Simulation summary

WYCa$_2$O$_6$ (C2/m); HSE06 hybrid DFT; maximum absolute site-projected moment within W spheres: 0.42 μB
NiMg$_3$O$_4$ (Pm-3m); HSE06 hybrid DFT; maximum absolute site-projected moment within Ni spheres: 1.67 μB
lithium vanadyl silicate (P4/nmm); HSE06 hybrid DFT; maximum absolute site-projected moment within V spheres: 0.71 μB; vs experiment: ordered moment 0.55 μB (powder, for V, 1.5 K, polarised neutron diffraction)
Mn$_4$LiO$_8$ (P2$_1$2$_1$2$_1$); HSE06 hybrid DFT; maximum absolute site-projected moment within Mn spheres: 3.36 μB